Simulation summary

| formula | space group | system | lab value | theory | remark | result |
|---|---|---|---|---|---|---|
| ordered Sr0.5Ca0.5O | I4_1/amd | - | - | DFT-PBEsol | - | ΔH_f -2.92 eV per atom |
| SrGa2O4 | Pnma | - | - | SevenNet-0 (machine-learned potential) | - | lowest q = 0 optical phonon frequency ν_opt (minus sign if imaginary) 74.40 cm^-1 |
| Cs2MnI4 | P21/m | - | - | r²SCAN+U+rVV10 | - | effective electron mass in the b direction 10 m₀; electron effective mass along a 11 m₀ |
| CuIr2Co2Fe3 | P4/mmm | superlattice period 2 + 2 | - | MS-B86bl | - | DOS near E_F (about ±0.4 eV) 0.755 states/eV per atom; spin polarisation near the Fermi level -1.61 %; largest atomic spin magnetic moment 2.993 Bohr magnetons |
| Au2SrO4 | I4_1/a | hydrogen in an interstitial position | - | DD-RSH-CAM | - | (+1/-1) transition level above the valence band 3.09 eV; (+1/-1) transition level below the conduction band 1.13 eV |
| Mg5LaSr4 | P4/mmm | - | - | DFT-r2SCAN | - | bulk modulus B 22 GPa |
| Ga4Ir5Mn | P4/mmm | - | - | DFT-r2SCAN | - | plasma energy 3.77 eV; rms Fermi velocity ⟨v_F²⟩^(1/2) 6.69 ×10⁵ m/s; ρ_0λ product 26.0 ×10⁻¹⁶ Ω m²; smallest principal plasma frequency 1.34 eV; largest principal plasma frequency 4.52 eV; ρ × λ (best axis) 18.2 ×10⁻¹⁶ Ω m² |
| Mo5V6Si | Immm | - | - | DFT-r2SCAN | - | C_abs/V of a small sphere in water (400–700 nm) 9.4 μm²/μm³; C_abs/V of a small sphere in water (700–1350 nm) 3.1 μm²/μm³ |
| Pu7AsBr12 | R-3 | - | - | r²SCAN+U | - | Pu 6d partial density of states at the Fermi level per eV per Pu atom 0.23; Pu 5f partial density of states at the Fermi level per eV per Pu atom 1.40; As 4s partial density of states at the Fermi level per eV per As atom 0.001; As 4p partial density of states at the Fermi level per eV per As atom 0.077; Br 4p partial density of states at the Fermi level per eV per Br atom 0.028 |
| Be3Ag4Li2Ge3S12 | Pc | - | - | DFT-HSE06 | - | net magnetic moment μ 0.00 μ_B/atom |
| In10CuAgS16 | P-4m2 | - | - | DFT-r2SCAN | - | conduction-band effective mass 0.14 m₀ |
| ZrS2 | R-3m | - | - | r²SCAN+D3(BJ) | - | lowest q = 0 optical phonon frequency ν_opt (minus sign if imaginary) 20.72 cm^-1 |
| ordered CuGaTe1.5Se0.5 | C2 | - | - | r²SCAN+rVV10 shifted to the HSE06 gap | - | static index of refraction (electronic only) 3.13; electronic dielectric constant 9.77; 589 nm refractive index 3.82; double refraction at long wavelengths 0.052; refractive-index anisotropy at 589 nm 0.168; direct optical absorption onset E_onset at 1 μm⁻¹ 1.42 eV |
| amorphous La40O60 (at.%) | - | chromium incorporated on the lanthanum site, site-averaged | - | DFT-HSE06 | this method missed its lab check; a learned potential made the glass | -1 → 0 charge transition level above the valence band top, atoms fixed in the relaxed structure of charge state -1 1.38 eV; E_c − E_vert(-1→0) 3.38 eV |
| sodium hexafluorotitanate | P-31m | - | Na2TiF6 (P-3m1): volume = 13.93 Å³/atom (diffraction) | DFT-r2SCAN | - | average volume per atom 12.8 Å^3/atom |
| CuSr2O2F2 | I4/mmm | at 300 kelvin | - | DFT-r2SCAN | - | lattice thermal conductivity κ_L 7.3 W m-1 K-1; phonon thermal conductivity of the isotopically pure crystal 7.3 W m-1 K-1; lattice thermal conductivity including grain-boundary scattering (100 nm grains) 5.1 W m-1 K-1; phononic thermal diffusivity 2.9 mm²/s; constant-volume heat capacity 2.54 MJ/(m³ K); heat-capacity-weighted anharmonic phonon linewidth as a percentage of frequency 2.4 |
| GaPd2Sc | P6_3/mmc | - | - | DFT-r2SCAN | - | electronic DOS at the Fermi energy 0.64 per eV per atom |
| HfSrTeO6 | P-31c | - | - | r²SCAN shifted to the HSE06 gap | - | static index of refraction (electronic only) 1.82; electronic dielectric constant 3.30; 589 nm refractive index 1.84; double refraction at long wavelengths 0.085; refractive-index anisotropy at 589 nm 0.092; Abbe number 46 |
| BaMg2Bi2(0001)/AlP(111)A interface | - | - | - | r²SCAN+rVV10 | - | interfacial work of separation 1.05 J m-2; shortest nearest-neighbour distance across the interface 2.46 Å; interfacial dipole energy -0.14 eV |
| CsCoScF6 | C2/m | - | - | DFT-HSE06 | - | max abs(m) in Co atomic spheres 2.64 Bohr magnetons |
| Ni2La2SiP | P-6m2 | - | - | DFT-PBEsol | - | single-crystal elastic constant C33 153.6 GPa; single-crystal elastic constant C44 48.37 GPa; Drude plasma energy ħω_p averaged over directions 2.905 eV; unscreened plasma energy in the basal plane 3.514 eV; direction-averaged resistivity scaling figure of merit (ρ_0λ) 24.79 10⁻¹⁶ Ω m²; resistivity–mean free path product in the basal plane 17.32 10⁻¹⁶ Ω m² |
| RhCuAsO6 | P-31c | - | - | DFT-r2SCAN | - | per-axis rms displacement of Cu atoms from equilibrium at 298 K 0.073 Å; per-axis rms displacement of Rh atoms from equilibrium at 298 K 0.060 Å; per-axis rms displacement of As atoms from equilibrium at 298 K 0.065 Å; per-axis rms displacement of O atoms from equilibrium at 298 K 0.076 Å |
| BiCuO2 | C2/m | - | - | r²SCAN shifted to the HSE06 gap | - | calculated E_onset − E_g 0.59 eV; direct optical absorption onset E_onset at 10 μm⁻¹ 3.49 eV; α_direct at λ = 589 nm 0.00 per μm; theoretical maximum power conversion efficiency of a 0.5 μm thick solar cell from direct absorption 7.1 % |
| orthorhombic Fe2CuS3 | - | - | ordered moment = 3.2 μB (for Fe, roughly) | rVV10 | - | m_spin(Fe) 2.67 Bohr magnetons |